Calculated properties

CrF6NiTl2 in I4/mmm; r2SCAN+U; AFM ordering temperature (TN) 123 K; molecular-field ordering temperature 181 K; Curie–Weiss temperature -99 K; bandwidth of the spin-wave dispersion 48 meV; maximum magnon velocity 8.9 km s⁻¹; slowest spin-wave velocity vsw 6.9 km s⁻¹
FeO6Sr2Te in P-1; r2SCAN+U; AFM ordering temperature (TN) 53 K; molecular-field ordering temperature 72 K; Curie–Weiss temperature -97 K; bandwidth of the spin-wave dispersion 11 meV; maximum magnon velocity 6.8 km s⁻¹; slowest spin-wave velocity vsw 3.7 km s⁻¹
Mg4MnTe5 in I-4; r2SCAN+rVV10; AFM ordering temperature (TN) 3.1 K; molecular-field ordering temperature 4.1 K; Curie–Weiss temperature -4.1 K; bandwidth of the spin-wave dispersion 0.42 meV; maximum magnon velocity 0.32 km s⁻¹; slowest spin-wave velocity vsw 0.20 km s⁻¹
LiHf2VF11 in C2/m; r2SCAN+U; AFM ordering temperature (TN) 1.4 K; molecular-field ordering temperature 2.7 K; Curie–Weiss temperature -3.0 K; bandwidth of the spin-wave dispersion 0.49 meV; maximum magnon velocity 0.33 km s⁻¹; slowest spin-wave velocity vsw 0.07 km s⁻¹
Br4CoMg in C2/m; r2SCAN+U+rVV10; AFM ordering temperature (TN) 2.9 K; molecular-field ordering temperature 10 K; Curie–Weiss temperature -4.6 K
Cl8Li2MnSr in P-1; r2SCAN+U+rVV10 (remark: Some of its fitted couplings may be false, so none of these values can be relied on); AFM ordering temperature (TN) 5.2 K; molecular-field ordering temperature 7.3 K; Curie–Weiss temperature 4.8 K; bandwidth of the spin-wave dispersion 2.1 meV; maximum magnon velocity 0.34 km s⁻¹; slowest spin-wave velocity vsw 0.24 km s⁻¹
troilite (FeS) in P-62c; r2SCAN; AFM ordering temperature (TN) 976 K; molecular-field ordering temperature 1590 K; Curie–Weiss temperature -49 K; bandwidth of the spin-wave dispersion 296 meV; maximum magnon velocity 47 km s⁻¹; slowest spin-wave velocity vsw 39 km s⁻¹ [measured: Néel temperature = 320 °C (troilite), Curie-Weiss temperature = -1160 K (stoichiometric)]
CrO6PaSi in P-31c; r2SCAN+U; AFM ordering temperature (TN) 4.9 K; molecular-field ordering temperature 7.3 K; Curie–Weiss temperature 1.1 K; bandwidth of the spin-wave dispersion 1.6 meV; maximum magnon velocity 0.34 km s⁻¹
CdCsGdTe3 in Cmcm; r2SCAN+rVV10; AFM ordering temperature (TN) 3.0 K; molecular-field ordering temperature 7.4 K; Curie–Weiss temperature -7.4 K; bandwidth of the spin-wave dispersion 0.54 meV; maximum magnon velocity 0.37 km s⁻¹
Cl6OsRb in R-3m; r2SCAN+rVV10; AFM ordering temperature (TN) 85 K; molecular-field ordering temperature 118 K; Curie–Weiss temperature -123 K; bandwidth of the spin-wave dispersion 21 meV; maximum magnon velocity 12 km s⁻¹; slowest spin-wave velocity vsw 9.2 km s⁻¹
SrVO3 in I4/mcm; r2SCAN+U; AFM ordering temperature (TN) 123 K; molecular-field ordering temperature 171 K; Curie–Weiss temperature 39 K; bandwidth of the spin-wave dispersion 143 meV; maximum magnon velocity 26 km s⁻¹; slowest spin-wave velocity vsw 20 km s⁻¹
O3VZn in Pnma; r2SCAN+U; AFM ordering temperature (TN) 86 K; molecular-field ordering temperature 127 K; Curie–Weiss temperature 33 K; bandwidth of the spin-wave dispersion 110 meV; maximum magnon velocity 14 km s⁻¹; slowest spin-wave velocity vsw 11 km s⁻¹
thortveitite-type copper pyroarsenate; r2SCAN; AFM ordering temperature (TN) 56 K; molecular-field ordering temperature 93 K; Curie–Weiss temperature -93 K; bandwidth of the spin-wave dispersion 55 meV; maximum magnon velocity 30 km s⁻¹; slowest spin-wave velocity vsw 2.1 km s⁻¹ [measured: Cu2As2O7 (C2/c): Néel temperature = 10 K (roughly, from the magnetic susceptibility, on a single crystal)]
ZrFeP in P4/nmm; r2SCAN; AFM ordering temperature (TN) 1420 K; molecular-field ordering temperature 2260 K; Curie–Weiss temperature 2070 K; bandwidth of the spin-wave dispersion 858 meV; maximum magnon velocity 29 km s⁻¹
CaF9Fr3Mn2 in P-3m1; r2SCAN+U; AFM ordering temperature (TN) 14 K; molecular-field ordering temperature 32 K; Curie–Weiss temperature -33 K; bandwidth of the spin-wave dispersion 3.3 meV; maximum magnon velocity 1.3 km s⁻¹; slowest spin-wave velocity vsw 0.33 km s⁻¹